Simulation summary

Sc5Pd2 in Cccm, orthorhombic
functional: r²SCAN
mean atoms-in-molecules (AIM) charge on Sc: 1.17 e
mean atoms-in-molecules (AIM) charge on Pd: -2.92 e

TlRh(CO3)2 in R-3, rhombohedral
functional: r²SCAN
electron occupation of the 6s subshell per thallium atom: 1.9
Tl 6s-band center vs. VBM (occupied states): -3.37 eV
electron occupation of the 6p subshell per thallium atom: 0.5
Tl 6p-band center vs. VBM (occupied states): -4.57 eV
electron occupation of the 4d subshell per rhodium atom: 7.3
Rh 4d-band center vs. VBM (occupied states): -1.94 eV

BaHgIn3 in I4mm, tetragonal
functional: r²SCAN
spectral extent of optical hyperbolicity: 0.00 eV
average imaginary part of the interband relative permittivity (800–2500 nm): 23

As2SO2 in P1, triclinic, P1 order with 67% unlike pairs
functional: r2SCAN+D3(BJ)
ΔE vs. C2 order: -8.554 meV per atom

Mg2Pd5ZnB2 in P4/mbm, tetragonal
functional: r²SCAN
imaginary part of the dielectric constant due to interband transitions at 0.5 eV: 80
imaginary part of the dielectric constant due to interband transitions at 0.75 eV: 55
imaginary part of the dielectric constant due to interband transitions at 1 eV: 39
imaginary part of the dielectric constant due to interband transitions at 1.25 eV: 40
imaginary part of the dielectric constant due to interband transitions at 1.5 eV: 20
imaginary part of the dielectric constant due to interband transitions at 2 eV: 9.6

ZrGeO4 in I41/a, Al on Zr's site
functional: DD-RSH-CAM
ε(-1/+3) − E_v: 2.15 eV
E_c − ε(-1/+3): 4.82 eV

copper bismuthate in I4/mmm, tetragonal, Cu-site Al, 1 in 5
functional: PBEsol+DMFT
maximum long-time d-shell magnetic moment in the paramagnetic phase: 0.112 Bohr magnetons
highest instantaneous on-site magnetic moment of the d electrons: 0.640 Bohr magnetons

Ba3HfV2O9 in C2, monoclinic, at 300 K
functional: r2SCAN+U
cubic anharmonicity of the forces at classical thermal amplitudes as a percentage of the harmonic term: 14
percentage contribution of four-phonon processes to the scattering of heat-carrying phonons: 3
wave-like tunneling share of κ_L in percent: 10

Ba2Mn3Sb2O2 in I4/mmm, (101) surface, ending in Sb over Mn
functional: r²SCAN
WF: 3.05 eV

wolframite-type GaTaO4 in P2/c
functional: r²SCAN
magnetic moment: 0.00 μB per atom

Tl2Hg3Te4 in C2/c, on the r2SCAN+rVV10 structure
functional: HSE
calculated minimum direct band gap: 1.31 eV
experimental value: optical gap 0.9 eV (at an unstated temperature)

Mg6Pd5Sb in Immm, orthorhombic
functional: r²SCAN
perceptual lightness L*: 85
CIE a*: -1
b*: 3
C*_ab: 3

Ac3Zn2CoO9 in P-3m1
functional: r2SCAN+U
spin polarization at the Fermi level: 98 %

Ba2PdCuSn4 in Amm2, orthorhombic
functional: r²SCAN
unscreened plasma frequency: 3.89 eV
rms Fermi velocity ⟨v_F²⟩^(1/2): 6.16 ×10⁵ m/s
ρ_0λ product: 20.7 ×10⁻¹⁶ Ω m²
min. plasma freq.: 2.93 eV
maximum plasma frequency: 4.52 eV
resistivity scaling figure of merit ρλ for the best axis: 15.0 ×10⁻¹⁶ Ω m²

Sr2(CN2)F2 in P-3m1, holes
functional: r2SCAN with spin–orbit coupling
remark: The holes are so heavy that they may hop rather than move in bands, which the calculation assumes
Seebeck coefficient S at T = 900 K and doping concentration 1e+18 cm⁻³: 905 uV/K
Seebeck coefficient S at T = 900 K and doping concentration 1e+19 cm⁻³: 707 uV/K
Seebeck coefficient S at T = 900 K and doping concentration 1e+20 cm⁻³: 508 uV/K
Seebeck coefficient S at T = 900 K and doping concentration 1e+21 cm⁻³: 308 uV/K

Y5NiZn4 in P4/mmm, tetragonal
functional: r²SCAN
imaginary part of the dielectric constant due to interband transitions at 0.5 eV: 50
imaginary part of the dielectric constant due to interband transitions at 0.75 eV: 30
imaginary part of the dielectric constant due to interband transitions at 1 eV: 24
imaginary part of the dielectric constant due to interband transitions at 1.25 eV: 14
imaginary part of the dielectric constant due to interband transitions at 1.5 eV: 14
imaginary part of the dielectric constant due to interband transitions at 2 eV: 14

LaBiCu2O2Se2 in P4mm, tetragonal, O vacancy
functional: DD-RSH-CAM
remark: further charges may be stable
ε(0/+2) − E_v: 0.79 eV
E_c − ε(0/+2): 0.52 eV

HgAu2F8 in P4/mcc, electrons
functional: r2SCAN with spin–orbit coupling
peak thermoelectric power factor per relaxation time at 600 K: 14 ×10¹⁰ W/(m K² s)
peak thermoelectric power factor per relaxation time at 900 K: 20 ×10¹⁰ W/(m K² s)

(221)-oriented Ag3Hg surface in Pm-3m, cubic
functional: r²SCAN
specific surface energy: 0.83 J m-2

spinel Y2MgS4, small hole polaron
functional: r²SCAN
remark: no self-trapped carrier was found
E_trap: 0.00 eV

FeCoSi2 in P4/mmm, tetragonal
functional: MACE-MPA-0 (machine-learned potential)
lowest ω_opt(Γ) (< 0 if imaginary): 222.8 cm⁻¹

Na2InIrS4 in P4_122, tetragonal
functional: r²SCAN
mass density: 5.22 g/cc
formation energy ΔE_cp relative to the most competing phases: 15 meV per atom
cohesive energy E_c: 3.91 eV/atom

AlPt on top of amorphous zirconia
functional: r²SCAN
remark: a learned potential made the glass; this method failed a lab check: effective work function on HfO₂
WF_eff: 3.990 eV

SrAl4O7 in C2/c
functional: r²SCAN
calculated minimum direct band gap: 4.47 eV
experimental value: SrAl4O7 (C2/c): optical gap 5.11 eV (powder, doped with 15% Dy3+, combustion synthesis, UV absorption)

LiBiSi2O6 in C2/c
functional: r²SCAN
volume: 11.6 A^3/atom

Y2Re3Si5 in P4/mnc, tetragonal
functional: r²SCAN
mean atoms-in-molecules (AIM) charge on Y: 1.69 e
mean atoms-in-molecules (AIM) charge on Re: -0.85 e
mean atoms-in-molecules (AIM) charge on Si: -0.16 e

SbP4O12 in C2/c, monoclinic
functional: r²SCAN
antimony electric field gradient (V_zz): 2.55 ×10²¹ V/m²
EFG asymmetry parameter η at the Sb site: 0.89
magnitude of C_Q(Sb): 33.4 MHz
highest zero-field quadrupole resonance frequency of the Sb nuclei: 9.01 MHz

(010)-oriented CaRhBi surface in Pnma, orthorhombic, 9.3 Å film
functional: r²SCAN
N(E) within ~0.2 eV of E_F: 0.673 states/eV per atom

W2Ru3Ir3 in Pm
functional: r²SCAN
unscreened plasma frequency: 4.80 eV
rms Fermi velocity ⟨v_F²⟩^(1/2): 5.65 ×10⁵ m/s
ρ_0λ product: 13.0 ×10⁻¹⁶ Ω m²
min. plasma freq.: 4.76 eV
maximum plasma frequency: 4.84 eV
resistivity scaling figure of merit ρλ for the best axis: 12.5 ×10⁻¹⁶ Ω m²

face-centered cubic platinum (100) on orthorhombic Ba2PdF6 (100)
functional: r2SCAN+rVV10
shortest interatomic distance across the interface: 2.14 Å
interface dipole (ID): 0.844 eV

YAu in Cmcm
functional: SCAN+rVV10
enthalpy of formation: -1.17 eV/atom

Fm-3m AcH2(110) on P4mm PbTiO3(100)
functional: r2SCAN+rVV10 with HSE06 band edges
remark: this method failed a lab check: a barrier's change between two metals on one substrate
barrier height Φ_Bn: 0.177 eV
barrier height Φ_Bp: 2.68 eV